{"formula": "CeLi2SbSe4", "sg": "#119", "xc": "HSE06", "computed least direct gap [eV]": 0.18}
{"formula": "Mn2CaAs2", "sg": "#164", "xc": "HSE06", "computed least direct gap [eV]": 2.14}
{"formula": "CdMgTe2", "sg": "#160", "xc": "HSE06", "computed least direct gap [eV]": 2.22, "computed band gap with spin-orbit coupling [eV]": 1.93}
{"formula": "NaLaMgWO6", "sg": "C2/m", "xc": "HSE06", "computed least direct gap [eV]": 4.69, "computed band gap with spin-orbit coupling [eV]": 4.58}
{"formula": "Sr2LaPtO6", "sg": "P21/c", "xc": "HSE06", "computed least direct gap [eV]": 1.01}
{"formula": "CuSrLiO2", "sg": "#13", "xc": "HSE06", "computed least direct gap [eV]": 3.74, "computed band gap with spin-orbit coupling [eV]": 3.44}
{"formula": "chalcostibite CuSbS2", "xc": "HSE06", "computed least direct gap [eV]": 1.68, "computed band gap with spin-orbit coupling [eV]": 1.61, "computed least direct gap with spin-orbit coupling [eV]": 1.64, "experiment": "smallest direct gap = 1.45 eV (powder, diffuse reflectance), band gap = 1.5 eV (approximate)"}
{"formula": "RuSbO4", "sg": "#109", "xc": "HSE06", "computed least direct gap [eV]": 1.93}
{"formula": "Mn3SnP6O24", "sg": "#1", "xc": "r2SCAN+U", "computed least direct gap [eV]": 0.19, "computed band gap with spin-orbit coupling [eV]": 0.16}
{"formula": "majindeite (Mo3Mg2O8)", "xc": "r2SCANh", "computed least direct gap [eV]": 2.78, "density [g/cm³]": 5.47, "energy above competing phases [meV/atom]": -70}
{"formula": "KSbBr6", "sg": "#84", "xc": "HSE06", "computed least direct gap [eV]": 2.09, "computed band gap with spin-orbit coupling [eV]": 2.02, "computed least direct gap with spin-orbit coupling [eV]": 2.02}
{"formula": "Rb7DyFe6O34P8", "sg": "#2", "xc": "r2SCAN+U", "remark": "4f levels left out", "computed least direct gap [eV]": 2.69}